DFT results

Within r2SCAN meta-GGA, tetragonal MgNb4Ir5 (space group P4/mmm, No. 123) is found to have a cell volume per atom of 15.7 Å³/atom.

cubic SrCeF6 (space group Fm-3m, No. 225) was studied in r2SCAN meta-GGA, where its cell volume per atom equals 24.1 Å³/atom.

Within r2SCAN meta-GGA, orthorhombic Pd3In2As (space group Cmcm, No. 63) is found to have a cell volume per atom of 18.8 Å³/atom.

tetragonal W2IrB2 (space group P4/mbm, No. 127) was studied in r2SCAN meta-GGA, where its cell volume per atom equals 11.3 Å³/atom.

Zn2Mo3O8 (space group P63mc) was studied in optB88-vdW, where its cell volume per atom equals 11.2 Å³/atom. In the lab, it shows a volume of 10.94 Å³/atom (diffraction).

tetragonal Hf3Ni12Sn (space group P4/mmm, No. 123) was studied in r2SCAN meta-GGA, where its cell volume per atom equals 12.6 Å³/atom.

Mg3N2 (space group P-3m1) (+3% biaxial strain in the (11-20) plane) was studied in DFT (PBEsol), where its cell volume per atom equals 12.0 Å³/atom.

Zr5Sn3Se (space group P63/mcm) was studied in r2SCAN meta-GGA, where its cell volume per atom equals 21.6 Å³/atom.

Within r2SCAN+rVV10, triclinic C11H11N3O4 (space group P-1, No. 2) is found to have a cell volume per atom of 8.6 Å³/atom.

orthorhombic Y5Al (space group Cmmm, No. 65) was studied in r2SCAN meta-GGA, where its cell volume per atom equals 29.5 Å³/atom.

Within r2SCAN meta-GGA, hexagonal Zr10Si3Sb3 (space group P-62m, No. 189) is found to have a cell volume per atom of 20.9 Å³/atom.

Within r2SCAN+U, triclinic Fe9O10 (space group P-1, No. 2) is found to have a cell volume per atom of 10.4 Å³/atom.